Ca(BF4)2 (calcium tetrafluoroborate) [R-3, rhombohedral] / r2SCAN+rVV10 / ΔE_f -3.47 eV per atom
BaSrIrCu [R3m, rhombohedral] / r2SCAN+rVV10 / bulk modulus B 28 GPa
Sr2GeO4 (strontium orthogermanate) [Fddd, orthorhombic], +1.6% [100] uniaxial strain / r²SCAN / V/N 16.2 Å³ per atom
SiO2 (silicon dioxide) [P2/c, monoclinic] / HSE / calculated smallest direct gap 7.54 eV / calculated band gap with SOC 7.50 eV; vs experiment: SiO2 (P42/mnm): optical gap 8.75 eV (single crystal, 290 K, optical absorption threshold); SiO2 (phase not stated): band gap 9.0 eV (300 K)